DFT results

* intermetallic TaTc in Pm-3m, no. 221: DFT (r2SCAN) volume per atom 15.9 A^3/atom [lab value: volume = 15.96 Å³/atom (diffraction)]
* C3H5BrN2O in P2_1/c, no. 14: r²SCAN+rVV10 C46 1.2 GPa
* KTaS4 (potassium tantalum sulfide) in C2/c, no. 15: r²SCAN+rVV10 ΔE_f -1.06 eV atom⁻¹
* intermetallic SrMg2ZnIn4 in R-3m, no. 166: DFT (r2SCAN) real relative permittivity (n² − k²) at 633 nm -20, dielectric loss factor ε″ at 633 nm wavelength 25
* intermetallic CaAg3Au2 in Imm2, no. 44: r²SCAN-L DOS near E_F (about ±0.4 eV) 0.378 states/eV per atom, mixing energy relative to CaAu5 and CaAg5 in the F-43m structure -46.83 meV/atom
* Cu2S in P43212, temperature: 900, bands: hse06, carriers: electrons, doping: 19: strained cells' levels (r²SCAN, without spin-orbit coupling) electron deformation potential 5.8 eV
* K2ZrO3 in Pnma, electrons: HSE06 + SOC S at carrier concentration 1e+18 cm⁻³ and T = 900 K -557 μV/K, S at carrier concentration 1e+19 cm⁻³ and T = 900 K -360 μV/K, S at carrier concentration 1e+20 cm⁻³ and T = 900 K -175 μV/K
* ZnAl2Se4 in I-42m, (101) surface, 4.9 Å film: BLYP surface EA 4.48 eV